Computed values

With HSE06 hybrid DFT, we obtain for tetragonal ZnNi2O4 in I4_1/amd (temperature: 300) a share of the heat-carrying phonons' scattering that is by four-phonon collisions at 300 K by the Boltzmann equation in HSE06 of 3.2 %, a free path beyond which half of the heat is carried at 300 K by the Boltzmann equation in HSE06 of 130.3 nm and a rise in the lattice thermal conductivity in HSE06 at 300 K with one isotope of each element of 3.8 %.
With r²SCAN+U, we obtain for FeO in P-1 a bulk modulus of 173 GPa. When FeO (NaCl type, Fm-3m) is measured, the bulk modulus is 153 GPa.
With HSE06 hybrid DFT, we obtain for a neutral Al interstitial (Al_i) in monoclinic LaAlTa2O8 in Cm (24-atom supercell) a theoretical widest gap near the Fermi level of 2.506 eV, a theoretical gap between filled and empty levels of 0.788 eV, a net spin moment of the cell of 1 μB and a largest spin moment on one atom of 0.278 μB.
Calculations on trigonal MoCr3Al2C2 in P3m1 (+1% biaxial (10-10) strain at constant perpendicular cell length) with r²SCAN+SOC yield a density of states within about 0.2 eV of the Fermi level of 0.708 states/eV per atom.
Calculations on monoclinic KMoSbO5 in P2_1/c with r2SCAN meta-GGA yield a field gradient Vzz (K) of -1.64 ×10²¹ V/m², a field gradient's asymmetry (K) of 0.84, a quadrupole coupling size (K) of 2.39 MHz, a highest NQR line (K) of 1.33 MHz, a field gradient Vzz (Mo) of -2.66 ×10²¹ V/m² and a field gradient's asymmetry (Mo) of 0.79.
Calculations on hexagonal BaCuP in P6_3/mmc with r²SCAN+SOC (remark: The undoped crystal's own electrons and holes change the coefficient by 10 μV/K or more up to 10²⁰ per cm³ at 300 K, up to 10²¹ at 600 K and up to 10²¹ at 900 K, and the second set's often at heavier doping and lower temperature too. Those values, of which some even have their sign reversed, hang on the overlap, and on giving electrons and holes the same relaxation time. r2SCAN can close a real gap. HSE06 gives these bands no gap) yield a undoped Seebeck coefficient (300 K) of -1 μV/K and a undoped Seebeck coefficient (600 K) of 0 μV/K.
Calculations on Cd5HgZn2Se8 in P3m1 with r2SCAN meta-GGA yield a lowest optical phonon at the zone centre (negative if imaginary) of 15.93 cm⁻¹, a mean lattice thermal conductivity at 300 K of 1.662 W/(m K), a lattice thermal conductivity across the c axis at 300 K of 1.929 W/(m K), a lattice thermal conductivity along the c axis at 300 K of 1.129 W/(m K) and a mean lattice thermal conductivity at 300 K with a single isotope of each element of 1.682 W/(m K).
Calculations on a cubic TiN(100)/tetragonal PdS(001) junction with r²SCAN+rVV10 yield a shortest distance across of 1.98 Å and an interface dipole of -2.42 eV.
Calculations on orthorhombic La2CuAlSe5 in Cmc2_1 with r2SCAN meta-GGA yield an electron density of states mass of 1.1 m_e, an effective density of conduction states at 300 K of 2.8e+19 per cm³, a distance to the next conduction band of 0.23 eV, a hole mass of 0.64 m_e, a hole density of states mass of 0.85 m_e and an effective density of valence states at 300 K of 2e+19 per cm³.
With r²SCAN+U+rVV10, we obtain for triclinic ordered VBr1.5Cl1.5 in P1 a nearest neighbours (V–Cl) of 2.36 Å and a nearest neighbours (V–Br) of 2.50 Å.
Calculations on triclinic Ca3Mg2Fe(CO3)6 in P-1 with r²SCAN+U yield a density of 3.01 g/cm³ and an energy above competing phases of 0 meV/atom.
Calculations on trigonal YRhTeO6 in P-31c with r2SCAN meta-GGA yield a field gradient Vzz (O) of -11.2 ×10²¹ V/m², a field gradient's asymmetry (O) of 0.68, a quadrupole coupling size (O) of 6.93 MHz and a highest NQR line (O) of 1.93 MHz.
Calculations on AgMn2InTe4 in I-42m with r²SCAN+rVV10 yield a formation energy of -0.43 eV per atom.
With r2SCAN meta-GGA, we obtain for rhombohedral ordered BaPt3As0.5P0.5 in R-3m a states at the Fermi level of 0.43 per eV per atom.
With r2SCAN meta-GGA, we obtain for tetragonal Co2Ga3 in P4 a volume of 13.8 Å³ per atom.
With r2SCAN meta-GGA, we obtain for monoclinic HfSn(PO4)2 in C2/m an electron density of states mass of 7.4 m_e, an effective density of conduction states at 300 K of 5.1e+20 per cm³, a distance to the next conduction band of 0.54 eV, a hole mass of 1.8 m_e, a hole density of states mass of 2.9 m_e and an effective density of valence states at 300 K of 1.2e+20 per cm³.
With MS-B86bl, we obtain for rhombohedral Ta3Ru2 in R-3m (in the Mo3Ru2 lattice) a density of states within about 0.2 eV of the Fermi level of 1.189 states/eV per atom.
Calculations on the monoclinic Ti5Te(2 0 1) surface in C2/m with DFT (PBEsol) yield a work function of 3.47 eV.
With HSE06+SOC, we obtain for orthorhombic BaYAgSe3 in Cmcm a undoped conductivity over relaxation time (900 K) of 1.9e-05 ×10¹⁸ per Ω m s.
With r²SCAN+rVV10, we obtain for rhombohedral Hf2AsS2 in R-3m a layer strain when freed of 0.0 %, a layer spacing in the crystal of 9.01 Å and a shortest contact between layers of 3.65 Å.
Calculations on langbeinite-type K2Zn2Be3F12 with r2SCAN meta-GGA yield a mean Bader charge (K) of 0.92 e, a mean Bader charge (Zn) of 1.55 e, a mean Bader charge (Be) of 1.78 e and a mean Bader charge (F) of -0.86 e.
With DFT (PBEsol), we obtain for rhombohedral CaCu4As2 in R-3m (applied [0001]–[1-100] shear of +2.25%) a theoretical band gap of 0.00 eV.
With r²SCAN+D3(BJ)-ATM, we obtain for hexagonal BaHSCl in P6_3mc a static dielectric constant of 7.8.
Calculations on a Eu-for-Sr substitution (EuSr) in rhombohedral Ba2SrWO6 in R-3 with r²SCAN with HSE06 band edges (remark: Its formation energy is below zero at every Fermi level, so either the crystal takes up this defect in bulk, or a competing phase that would limit it isn't listed) yield a transition level above valence band (+3/+2) of 1.04 eV, a transition level below conduction band (+3/+2) of 3.40 eV, a transition level above valence band (+2/+1) of 1.31 eV, a transition level below conduction band (+2/+1) of 3.12 eV, a transition level above valence band (+1/0) of 3.21 eV and a transition level below conduction band (+1/0) of 1.23 eV.
Calculations on B1 ThAs with r²SCAN+rVV10 yield a shear modulus of 51.6 GPa and a Young's modulus of 134 GPa.
Calculations on orthorhombic Ca2InN in Cmcm with DFT-LDA yield a volume of 20.4 Å³ per atom. When it is measured, the volume is 22.16 Å³/atom (diffraction).
With r2SCAN meta-GGA, we obtain for monoclinic Ac2AuP2O in C2/m a mean Bader charge (Ac) of 2.02 e, a mean Bader charge (Au) of -0.53 e, a mean Bader charge (P) of -1.03 e and a mean Bader charge (O) of -1.45 e.
Calculations on monoclinic BiNiO2F in Cc with HSE06 hybrid DFT yield a theoretical least direct gap of 3.75 eV.
With r2SCAN meta-GGA, we obtain for tetragonal HfPdCu in P4/nmm a states at the Fermi level of 0.32 per eV per atom.
With r²SCAN+rVV10, we obtain for Hf0.51Al0.49O0.99N0.51 glass (remark: a learned potential made the glass; this method failed its lab check; its conductivities tend to be low) a Allen-Feldman thermal conductivity (600 K) of 1.01 W/(m K).
With PET-OMat-S (machine-learned potential), we obtain for rhombohedral BeMg3S2Te2 in R3m a lowest optical phonon at the zone centre (negative if imaginary) of 32.14 cm⁻¹.
Calculations on C2N2 in Pbca (at 2 GPa) with RS-DDH yield a theoretical smallest direct gap of 7.561 eV.